Calculated properties

## CsGdN₄H₈ (Cc)
r²SCAN results
electron effective mass m*: 0.48 m₀

## SbAsTe₃ (C2/m), at 300 kelvin
r2SCAN+rVV10 results
force from third-order IFCs as % of that from second-order IFCs at classical thermal displacements: 21
% of heat-carrying phonon scattering from 4ph processes: 9
tunnelling contribution as a percentage of thermal conductivity: 12

## LaPtTaO6 (P312), (11-22) surface
r²SCAN results
surface formation energy: 1.17 J/m²

## Rb2WS4 (Pnma)
r2SCAN+rVV10 results
specific heat at constant volume at 298 K: 0.330 kJ/(kg K)

## lithium triniobate (Cm)
r²SCAN results
remark: signs depend on the cell's orientation
SHG coefficient d11: 4.17 pm/V
SHG coefficient d12: 3.23 pm/V
SHG coefficient d33: 1.65 pm/V
SHG coefficient d32: -1.36 pm/V
SHG coefficient d31: 1.05 pm/V
SHG coefficient d13: 0.40 pm/V

## C38H36 (P-1)
r2SCAN+rVV10 results
mean Bader atomic volume of carbon: 10.9 Å3
mean Bader atomic volume of hydrogen: 6.9 Å3

## alpha-lithium nitridovanadate
r²SCAN results
hole Fröhlich polaron binding energy: 148 meV
electron polaron binding energy (Fröhlich model): 182 meV

## Ta₃CeS₆ (R32), temperature: 300
Boltzmann equation in r2SCAN results
remark: without scattering by spins
isotropic average of the lattice thermal conductivity tensor at 300 K (Boltzmann transport, r2SCAN meta-GGA): 15.87 W m⁻¹ K⁻¹
r2SCAN phonon thermal conductivity κph in the direction of poorest heat conduction at 300 K: 6.59 W m⁻¹ K⁻¹
maximum-to-minimum directional phonon thermal conductivity ratio at 300 K from the r²SCAN functional: 3.1

## K3Ba2UO6 (C2/m)
HSE06 results
calculated band gap: 3.51 eV

## IrSnS (P2₁/c), n-type carriers
HSE06 + SOC results
Seebeck coefficient S at T = 900 K and doping concentration 1e+18 cm⁻³: -126 μV K⁻¹
Seebeck coefficient S at T = 900 K and doping concentration 1e+19 cm⁻³: -460 μV K⁻¹
Seebeck coefficient S at T = 900 K and doping concentration 1e+20 cm⁻³: -292 μV K⁻¹
Seebeck coefficient S at T = 900 K and doping concentration 1e+21 cm⁻³: -131 μV K⁻¹

## Ru₂PbO₆ (P3̄1m)
r2SCAN shifted to the HSE06 gap results
RI (long-wavelength limit): 3.17
electronic contribution to the dielectric constant: 10.0
index of refraction n for 589 nm light: 4.57
birefringence in the long-wavelength limit: 0.371
birefringence (λ = 589 nm): 1.388
direct absorption onset at α = 1 μm⁻¹: 1.64 eV

## RbBaScSi3O9 (P21/c), Rb vacancy
HSE06 results
remark: further charges may be stable
E(0/1-) - E_VBM: 0.66 eV
E_CBM - E(0/1-): 5.84 eV

## BiLaRa₂O₆ (R3̄)
r²SCAN results
Vzz(Ra): 5.68 ×10²¹ V/m²
(Vxx − Vyy)/Vzz at the Ra site: 0.00
Vzz(La): 2.21 ×10²¹ V/m²
(Vxx − Vyy)/Vzz at the La site: 0.00
La NQCC (absolute value): 11.0 MHz
La NQR frequency ν_NQR (highest line): 2.35 MHz

## barium cyanamide (R3̄m), ε_biax = -0.5% in the (0001) plane
G0W0+BSE results
electron–hole binding energy of the lowest direct excitonic state: 1.174 eV
lowest optically allowed excitonic transition energy: 4.636 eV
refractive index n at 589 nm with electron-hole interaction: 1.881

## InGa2P3 (Cmc21), +2.4% biaxial strain in the (100) plane, other dimensions held
PBEsol results
remark: doubtful
static k value: 13.7

## C₄H₁₆Cl₂N₈NiS₄ (I4)
r2SCAN+rVV10 shifted to the HSE06 gap results
refractive index perpendicular to the c axis at 589 nm: 1.83
nc(589 nm): 1.78

## MoNbTa₂B₄ (Amm2)
r²SCAN results
N(EF): 0.28 per eV per atom

## Tl6TeI2Cl2 (C2/m)
r2SCAN+rVV10 results
Vzz(Cl): -2.67 ×10²¹ V/m²
(Vxx − Vyy)/Vzz at the Cl site: 0.25
Cl NQCC (absolute value): 5.28 MHz
Cl NQR frequency ν_NQR (highest line): 2.67 MHz

## TlAl₂Mn₃Ti₆ (Cmmm)
HISS+SOC results
average DOS within approximately ±0.4 eV of the Fermi level: 0.302 states/eV per atom

## chalcopyrite silver gallium telluride
LDA results
average volume per atom: 29.2 A^3/atom
observed: volume 29.51 Å³/atom (diffraction)

## GaPdMg₃ (Pm)
r²SCAN results
E_form: -0.33 eV/atom

## AlLiCu₄ (C2/m), +2% strain applied along the [001] axis
HSE06 results
average DOS within approximately ±0.2 eV of the Fermi level: 0.240 states/eV per atom

## PtPdSrSi₂ (I4̄m2), Pd 3d5/2 core level
HSE06 results
core-level binding energy referenced to the Fermi level: 334.57 eV

## C₁₀H₁₀FNO₃S (P1̄)
r2SCAN+rVV10 results
me* at 14° from c: 3.6 m₀
electron effective mass m* along a direction tilted 17° from the reciprocal axis b*: 9.6 m₀
electron eff. mass (3° off the (100) normal): 13 m₀

## Y3Hg2Al7 (R-3m)
PET-MAD-S 1.6 (machine-learned potential) results
C44: 24.57 GPa
VRH Poisson's ratio: 0.321
longitudinal sound velocity vl (polycrystalline): 4.583 km/s
speed of sound (shear waves, polycrystal): 2.351 km/s
Debye temperature from elastic wave velocities: 288.2 K

## GaScY₂ (P4/mmm)
r²SCAN results
small-sphere absorption in water over the 400–700 nm range: 16 μm²/μm³
small-sphere absorption in water over the 700–1350 nm range: 5.8 μm²/μm³

## Ba6Mn5O16 (Cmce)
r2SCAN+rVV10 results
compression modulus: 108 GPa

## IrScTe (F4̄3m)
r²SCAN results
G: 61 GPa
modulus of elasticity: 160 GPa

## DySBr (Pmmn)
r2SCAN+rVV10 results
hole mass along the b-axis: 0.22 m₀
mh* along a: 1.0 m₀
hole mass parallel to the c-axis: 22 m₀

## CuScSi (Pnma), n-type carriers
r2SCAN + SOC results
remark: The undoped crystal's own electrons and holes change the coefficient by 10 μV/K or more up to 10²¹ per cm³ at 300 K, up to 10²¹ at 600 K and up to 10²¹ at 900 K, and the second set's often at heavier doping and lower temperature too. Those values, of which some even have their sign reversed, hang on the overlap, and on giving electrons and holes the same relaxation time. r2SCAN can close a real gap. HSE06 gives these bands no gap
Seebeck coefficient S at T = 600 K and doping concentration 1e+18 cm⁻³: 7 μV K⁻¹
Seebeck coefficient S at T = 600 K and doping concentration 1e+19 cm⁻³: 7 μV K⁻¹
Seebeck coefficient S at T = 600 K and doping concentration 1e+20 cm⁻³: 6 μV K⁻¹
Seebeck coefficient S at T = 600 K and doping concentration 1e+21 cm⁻³: -7 μV K⁻¹

## W₂NaRb₃O₈ (P3̄m1)
r²SCAN results
electron effective mass m*: 0.64 m₀

## amorphous 68.5In₂O₃·16.7Al₂O₃·14.8WO₃
r2SCAN with HSE06's shift results
remark: a learned potential made the glass
calculated Tauc bandgap Eg: 3.04 eV
real part of the refractive index at 633 nm: 2.056